{"compound": "orthorhombic Ti₆Fe₅Ge", "space_group": "Immm", "method": "r2SCAN meta-GGA", "PDOS(EF) of titanium 3d orbitals per eV per atom of Ti": 0.36, "PDOS(EF) of iron 3d orbitals per eV per atom of Fe": 0.46, "PDOS(EF) of germanium 4s orbitals per eV per atom of Ge": 0.014, "PDOS(EF) of germanium 4p orbitals per eV per atom of Ge": 0.13}
{"compound": "Fe3Ni8", "space_group": "C2/m", "method": "r2SCAN meta-GGA", "remark": "metallic, and in good metals electrons carry most of the heat", "B/G": 2.17, "vl [km s⁻¹]": 6.16, "shear-wave speed cs [km s⁻¹]": 3.29, "vm [km s⁻¹]": 3.67, "Debye temperature TD [K]": 494, "minimum lattice thermal conductivity [W m⁻¹ K⁻¹]": 1.4}
{"compound": "hexagonal LaAlGe (lanthanum aluminum germanide)", "space_group": "P6₃/mmc", "system": "Hf dopant on a La site (HfLa) (site 1 of 2), 1/12 substitution", "method": "GGA-PBEsol", "DOS near EF (about ±0.4 eV) [states/eV per atom]": 0.394}
{"compound": "monoclinic In₂Se₂S", "space_group": "C2/m", "method": "r2SCAN+rVV10", "average on-site harmonic force constant for indium [N/m]": 126, "average on-site harmonic force constant for selenium [N/m]": 118, "average on-site harmonic force constant for sulfur [N/m]": 92}
{"compound": "rhombohedral Cd₄SSe₃", "space_group": "R3m", "system": "biaxially strained by +2% in the (0001) plane, cell otherwise fixed", "method": "GGA-PBEsol", "lowest optical phonon frequency at Γ (imaginary shown as negative) [cm^-1]": 29.55}
{"compound": "orthorhombic NaCaPt₂P₂", "space_group": "Pmc2₁", "method": "r2SCAN meta-GGA", "computed band gap with SOC [eV]": 0.00}
{"compound": "hexagonal BaMgPH", "space_group": "P6₃mc", "system": "-2% isotropic strain within the (0001) plane", "method": "r2SCAN meta-GGA", "strain energy [meV atom⁻¹]": 6.205, "half-trace of the in-plane stress tensor (compression negative) [GPa]": -2.203}
{"compound": "monoclinic K₂RuCl₂F₄", "space_group": "C2/m", "method": "r2SCAN meta-GGA", "electron DOS mass mde [m_e]": 19, "CB effective density of states at 300 K [cm^-3]": 2.1e+21, "energy offset of the next same-spin conduction band [eV]": 0.00, "hole eff. mass [m_e]": 46, "density-of-states mass md* for holes [m_e]": 14, "VB effective density of states at 300 K [cm^-3]": 1.4e+21}
{"compound": "zircon-type scandium vanadate", "space_group": "I4₁/amd", "method": "HSE06 hybrid DFT", "computed energy gap [eV]": 4.2, "lab value": "optical gap = 3.49 eV (77 K, lowest band of the luminescence excitation spectrum)"}
{"compound": "orthorhombic Co₂NiGa", "space_group": "Cmcm", "method": "r2SCAN meta-GGA", "average QTAIM atomic volume of Co [Å³]": 11.1, "average QTAIM atomic volume of Ni [Å³]": 11.6, "average QTAIM atomic volume of Ga [Å³]": 11.6}
{"compound": "mitrofanovite Pt3Te4", "space_group": "R-3m", "method": "Eliashberg theory (on r2SCAN's linear response, with PBEsol's spin-orbit correction)", "γ (r2SCAN, with SOC correction if any) [mJ/(mol K²)]": 7.07, "superconducting transition temperature from anisotropic Eliashberg theory in r2SCAN, including any correction for spin-orbit coupling [K]": 0.0, "EPC constant λ": 0.31, "superconducting critical temperature Tc from the isotropic Eliashberg equations [K]": 0.0, "λ⟨ω²⟩ (r2SCAN, with any SOC correction) [meV²]": 51, "r2SCAN logarithmically averaged phonon energy ħω_log, with the spin-orbit coupling correction if any [meV]": 10.0}
{"compound": "triclinic Ni₂CoTi₃(PO₄)₆", "space_group": "P1", "method": "r2SCAN+U shifted to the HSE06 gap", "refractive index n (λ → ∞)": 1.86, "high-frequency dielectric constant ε∞": 3.45, "refractive index at 589 nm": 1.92, "Δn(λ → ∞)": 0.026, "optical birefringence at 589 nm": 0.033, "direct absorption onset at α = 1 μm⁻¹ [eV]": 2.64}